YBiO3 (space group R3c); Boltzmann equation in r²SCAN; coherence fraction κ_C/(κ_P + κ_C) at 300 K from r2SCAN BTE calculations 11.17 %; ratio of maximum to minimum directional lattice thermal conductivity at 300 K from the Boltzmann transport equation with the r2SCAN functional 1.02; lattice contribution to the thermal conductivity along the least conducting axis at 300 K, calculated by solving the BTE with the r²SCAN functional 3.36 W/m·K; mean relative phonon linewidth at 300 K (BTE, r2SCAN) 4.06 %; Tr(κ_L)/3 (r2SCAN, T = 300 K) 3.39 W/m·K
ilmenite-type LiAsO3 (space group R-3); Boltzmann equation in r²SCAN+rVV10; coherence fraction κ_C/(κ_P + κ_C) at 300 K from r2SCAN BTE calculations 1.75 %; ratio of maximum to minimum directional lattice thermal conductivity at 300 K from the Boltzmann transport equation with the r2SCAN functional 3.61; lattice contribution to the thermal conductivity along the least conducting axis at 300 K, calculated by solving the BTE with the r²SCAN functional 8.14 W/m·K; mean relative phonon linewidth at 300 K (BTE, r2SCAN) 1.40 %; isotropically averaged lattice contribution to the thermal conductivity at 300 K (vdW-corrected r2SCAN) 22.3 W/m·K
RbNa2TaO4 (space group I-42m); Boltzmann equation in r²SCAN; coherence fraction κ_C/(κ_P + κ_C) at 300 K from r2SCAN BTE calculations 8.08 %; ratio of the largest to the smallest principal lattice thermal conductivity at 300 K calculated with r2SCAN 1.47; r2SCAN phonon thermal conductivity κ_ph in the direction of poorest heat conduction at 300 K 2.14 W/m·K; average frequency-normalised phonon broadening at 300 K at the r2SCAN level 3.2 %; average lattice thermal conductivity at 300 K from the Boltzmann transport equation with r2SCAN 2.81 W/m·K
HoOF (space group R-3m); Boltzmann equation in r²SCAN; coherence fraction κ_C/(κ_P + κ_C) at 300 K from r2SCAN BTE calculations 5.00 %; ratio of maximum to minimum directional lattice thermal conductivity at 300 K from the Boltzmann transport equation with the r2SCAN functional 1.47; lattice contribution to the thermal conductivity along the least conducting axis at 300 K, calculated by solving the BTE with the r²SCAN functional 5.12 W/m·K; mean relative phonon linewidth at 300 K (BTE, r2SCAN) 2.90 %; Tr(κ_L)/3 (r2SCAN, T = 300 K) 6.71 W/m·K
LaPdSiH (space group P4/nmm); Boltzmann equation in r²SCAN; coherence fraction κ_C/(κ_P + κ_C) at 300 K from r2SCAN BTE calculations 0.79 %; average frequency-normalised phonon broadening at 300 K at the r2SCAN level 1.3 %
chalcopyrite CuGaS2; Boltzmann equation in r²SCAN; coherence fraction κ_C/(κ_P + κ_C) at 300 K from r2SCAN BTE calculations 1.52 %; ratio of maximum to minimum directional lattice thermal conductivity at 300 K from the Boltzmann transport equation with the r2SCAN functional 1.14; lattice contribution to the thermal conductivity along the least conducting axis at 300 K, calculated by solving the BTE with the r²SCAN functional 10.58 W/m·K; mean relative phonon linewidth at 300 K (BTE, r2SCAN) 2.77 %; Tr(κ_L)/3 (r2SCAN, T = 300 K) 11.1 W/m·K [experimental value: thermal conductivity 9.3 W/(m K) (295 K)]
MgCdZn2Te4 (space group I-42m); Boltzmann equation in r²SCAN+rVV10; coherence fraction κ_C/(κ_P + κ_C) at 300 K from r2SCAN BTE calculations 1.37 %; ratio of maximum to minimum directional lattice thermal conductivity at 300 K from the Boltzmann transport equation with the r2SCAN functional 1.13; lattice contribution to the thermal conductivity along the least conducting axis at 300 K, calculated by solving the BTE with the r²SCAN functional 5.77 W/m·K; mean relative phonon linewidth at 300 K (BTE, r2SCAN) 1.16 %; isotropically averaged lattice contribution to the thermal conductivity at 300 K (vdW-corrected r2SCAN) 6.28 W/m·K
ordered ZnTe0.2Se0.8 (space group I-4m2); Boltzmann equation in r²SCAN+rVV10; coherence fraction κ_C/(κ_P + κ_C) at 300 K from r2SCAN BTE calculations 1.65 %; ratio of maximum to minimum directional lattice thermal conductivity at 300 K from the Boltzmann transport equation with the r2SCAN functional 1.44; lattice contribution to the thermal conductivity along the least conducting axis at 300 K, calculated by solving the BTE with the r²SCAN functional 9.00 W/m·K; mean fractional phonon linewidth ⟨Γ/ω⟩ at T = 300 K from vdW-corrected r²SCAN 1.1 %; average lattice thermal conductivity at 300 K from the Boltzmann transport equation with r2SCAN 11.64 W/m·K
Sc2TeO6 (space group P321); Boltzmann equation in r²SCAN; coherence fraction κ_C/(κ_P + κ_C) at 300 K from r2SCAN BTE calculations 7.41 %; ratio of maximum to minimum directional lattice thermal conductivity at 300 K from the Boltzmann transport equation with the r2SCAN functional 1.14; r2SCAN phonon thermal conductivity κ_ph in the direction of poorest heat conduction at 300 K 6.90 W/m·K; mean relative phonon linewidth at 300 K (BTE, r2SCAN) 1.31 %; average lattice thermal conductivity at 300 K from the Boltzmann transport equation with r2SCAN 7.22 W/m·K
Cu2GaAlS4 (space group I-4); Boltzmann equation in r²SCAN; coherence fraction κ_C/(κ_P + κ_C) at 300 K from r2SCAN BTE calculations 1.43 %; ratio of the largest to the smallest principal lattice thermal conductivity at 300 K calculated with r2SCAN 1.05; r2SCAN phonon thermal conductivity κ_ph in the direction of poorest heat conduction at 300 K 7.93 W/m·K; average frequency-normalised phonon broadening at 300 K at the r2SCAN level 2.7 %; average lattice thermal conductivity at 300 K from the Boltzmann transport equation with r2SCAN 8.19 W/m·K
Hg2BeTe3 (space group Cmc2_1); Boltzmann equation in r²SCAN+rVV10; coherence fraction κ_C/(κ_P + κ_C) at 300 K from r2SCAN BTE calculations 11.65 %; ratio of maximum to minimum directional lattice thermal conductivity at 300 K from the Boltzmann transport equation with the r2SCAN functional 1.23; lattice contribution to the thermal conductivity along the least conducting axis at 300 K, calculated by solving the BTE with the r²SCAN functional 0.64 W/m·K; mean relative phonon linewidth at 300 K (BTE, r2SCAN) 4.61 %; average lattice thermal conductivity at 300 K from the Boltzmann transport equation with r2SCAN 0.72 W/m·K
Bi2SeS2 (space group R-3m); Boltzmann equation in r²SCAN+rVV10; coherence fraction κ_C/(κ_P + κ_C) at 300 K from r2SCAN BTE calculations 6.00 %; ratio of maximum to minimum directional lattice thermal conductivity at 300 K from the Boltzmann transport equation with the r2SCAN functional 3.41; lowest directional κ_L at 300 K (r2SCAN+vdW) 0.86 W/m·K; mean fractional phonon linewidth ⟨Γ/ω⟩ at T = 300 K from vdW-corrected r²SCAN 3.6 %; average lattice thermal conductivity at 300 K from the Boltzmann transport equation with r2SCAN 2.25 W/m·K [experimental value: Bi2SeS2 (Pnma): thermal conductivity 0.87 W/(m K) (polycrystal, 99% dense, 295 K, less the electrons' part, laser flash)]